| compound | symmetry | experiment | functional | result |
|---|---|---|---|---|
| Ti<sub>2</sub>SbBi | R-3m, rhombohedral | - | PET-OMat-S (machine-learned potential) | modulus of rigidity (Hill average) 24.27 GPa; aggregate Young's modulus Y (VRH) 65.73 GPa; single-crystal elastic constant C11 116.3 GPa; single-crystal elastic constant C12 45.15 GPa; single-crystal elastic constant C13 69.26 GPa; single-crystal elastic constant C33 80.23 GPa |
| CGe7 | Pmm2 | - | PET-OMat-S (machine-learned potential) | modulus of rigidity (Hill average) 49.11 GPa; aggregate Young's modulus Y (VRH) 119.0 GPa; Hill-averaged Poisson ratio 0.212; Vickers hardness predicted by an empirical model 7.416 GPa; speed of sound (longitudinal, polycrystalline) 5.040 km/s; v<sub>t</sub> (polycrystal) 3.048 km/s |
| Sn<sub>2</sub>Ir<sub>2</sub>Zn | P-3m1, trigonal | - | MACE-MPA-0 (machine-learned potential) | modulus of rigidity (Hill average) 43.63 GPa; aggregate Young's modulus Y (VRH) 118.0 GPa; single-crystal elastic constant C11 170.3 GPa; single-crystal elastic constant C12 102.6 GPa; single-crystal elastic constant C13 103.5 GPa; single-crystal elastic constant C33 257.5 GPa |
| SnO<sub>2</sub> | Pbca, orthorhombic | SnO2 (P42/mnm): Young's modulus 263 GPa (298 K), Poisson's ratio 0.29 (single crystal, Voigt-Reuss-Hill average of ultrasonic elastic constants), transverse speed of sound 3.809 km/s (single crystal, Voigt-Reuss-Hill average of ultrasonic elastic constants); SnO2 (rutile, P42/mnm): shear modulus 101.8 GPa, longitudinal speed of sound 7.02 km/s, Debye temperature 563 K | SevenNet-0 (machine-learned potential) | modulus of rigidity (Hill average) 62.37 GPa; aggregate Young's modulus Y (VRH) 164.2 GPa; Hill-averaged Poisson ratio 0.317; speed of sound (longitudinal, polycrystalline) 6.061 km/s; v<sub>t</sub> (polycrystal) 3.140 km/s; Debye temperature from elastic wave velocities 442.9 K |
| Zr<sub>2</sub>LaBaO<sub>5</sub> | P4/mmm, tetragonal | - | MACE-MPA-0 (machine-learned potential) | modulus of rigidity (Hill average) 54.70 GPa; aggregate Young's modulus Y (VRH) 143.8 GPa; single-crystal elastic constant C11 282.9 GPa; single-crystal elastic constant C12 111.4 GPa; single-crystal elastic constant C13 76.97 GPa; single-crystal elastic constant C33 146.3 GPa |
| Ni<sub>5</sub>Co | P4/mmm, tetragonal | - | EAM (force field) | modulus of rigidity (Hill average) 72.70 GPa; aggregate Young's modulus Y (VRH) 189.2 GPa; single-crystal elastic constant C11 261.2 GPa; single-crystal elastic constant C12 73.84 GPa; single-crystal elastic constant C13 120.6 GPa; single-crystal elastic constant C33 285.0 GPa |
| NbAlCN | P4/mmm, tetragonal | - | PET-OMat-S (machine-learned potential) | modulus of rigidity (Hill average) 125.5 GPa; aggregate Young's modulus Y (VRH) 321.4 GPa; single-crystal elastic constant C11 471.2 GPa; single-crystal elastic constant C12 110.5 GPa; single-crystal elastic constant C13 158.4 GPa; single-crystal elastic constant C33 397.1 GPa |
| KSrSb | P63/mmc | - | MACE-MPA-0 (machine-learned potential) | modulus of rigidity (Hill average) 14.36 GPa; aggregate Young's modulus Y (VRH) 35.73 GPa; single-crystal elastic constant C11 39.32 GPa; single-crystal elastic constant C12 17.40 GPa; single-crystal elastic constant C13 13.99 GPa; single-crystal elastic constant C33 40.05 GPa |
| PtNi<sub>2</sub>IrSc<sub>2</sub> | C2/c, monoclinic | - | PET-OMat-S (machine-learned potential) | modulus of rigidity (Hill average) 74.43 GPa; aggregate Young's modulus Y (VRH) 194.6 GPa; highest Γ-point phonon frequency of the simulation cell 316.9 cm-1; E − E(C2/m ordering) 8.111 meV/atom; Hill-averaged Poisson ratio 0.308; speed of sound (longitudinal, polycrystalline) 5.011 km/s |
| Co<sub>4</sub>FeZr | F-43m, cubic | - | SevenNet-0 (machine-learned potential) | modulus of rigidity (Hill average) 48.15 GPa; aggregate Young's modulus Y (VRH) 133.6 GPa; single-crystal elastic constant C11 248.8 GPa; single-crystal elastic constant C12 172.3 GPa; single-crystal elastic constant C44 56.15 GPa; Hill-averaged Poisson ratio 0.387 |
| Au<sub>4</sub>Pd<sub>4</sub>Mg | I4/mmm, tetragonal | - | EAM (force field) | modulus of rigidity (Hill average) 32.88 GPa; aggregate Young's modulus Y (VRH) 92.01 GPa; single-crystal elastic constant C11 203.4 GPa; single-crystal elastic constant C12 106.9 GPa; single-crystal elastic constant C13 142.4 GPa; single-crystal elastic constant C33 180.0 GPa |
| Cu2MgSiSeSTe2 | Cm | - | DFT (PBEsol) | modulus of rigidity (Hill average) 22.92 GPa; aggregate Young's modulus Y (VRH) 61.13 GPa; highest Γ-point phonon frequency of the simulation cell 428.9 cm-1; mixing enthalpy with respect to Fmm2 Cu<sub>2</sub>MgSiSe<sub>2</sub>Te<sub>2</sub> and Fmm2 Cu<sub>2</sub>MgSiS<sub>2</sub>Te<sub>2</sub> -0.875 meV/atom; Hill-averaged Poisson ratio 0.334; speed of sound (longitudinal, polycrystalline) 4.341 km/s |